Computed values

tetragonal YScAl2N4 (P4mm); PBEsol; mean atomic volume 10.9 Å3/atom
Rb2U3O8(IO3)4 (P-1); r²SCAN (remark: without LO-TO splitting); highest Γ-point phonon frequency 883 cm-1
tetragonal Mn2PtSn (I-4m2); PBE; max. atomic moment 3.38 μB; spontaneous magnetization 0.00 T; modulus of the electron spin polarization P(EF) 0.0 %; energy advantage of parallel spin alignment over the best alternative arrangement -141 meV per magnetic atom
TiTaS4 (P-3m1); r²SCAN; density 4.89 g/cm3; decomposition energy ΔEd (compound minus competing phases) 16 meV per atom; cohesive energy per atom 5.42 eV/atom; Fermi-level density of states 0.38 per eV per atom
ilmenite-type magnesium metastannate; vdW-DF-cx; density 5.56 g/cm3; decomposition energy ΔEd (compound minus competing phases) -2 meV per atom
LiGa2Sn (Fm-3m); PBEsol (remark: doubtful); average DOS within approximately ±0.2 eV of the Fermi level 0.506 states/eV per atom; average Fermi velocity 8.438 10⁵ m/s
zinc-blende ZnSe, +1% uniaxial strain along [111]; MACE-MPA-0 (machine-learned potential); mean atomic volume 23.9 Å3/atom; vs expt.: unstrained ZnSe (F-43m): volume = 22.76 Å³/atom (diffraction)
orthorhombic ZrRuGe (Ima2); r²SCAN; total magnetic moment per atom 0.00 Bohr magnetons per atom
hexagonal MgHg2 (P6_222); r²SCAN; mean atomic volume 21.9 Å3/atom; vs expt.: MgHg2 (I4/mmm): volume = 21.60 Å³/atom (diffraction)
orthorhombic BaZnS2 (Pnma); PBEsol; calculated band gap Eg 1.81 eV
trigonal TiPBr (P3m1), isolated sheet, 3 layers; r²SCAN+D3(BJ); cleaving energy 0.44 J/m²
tetragonal MgPd2Cu (I4/mmm); PBEsol with the coupling to phonons; γ 2.22 mJ/(mol K²)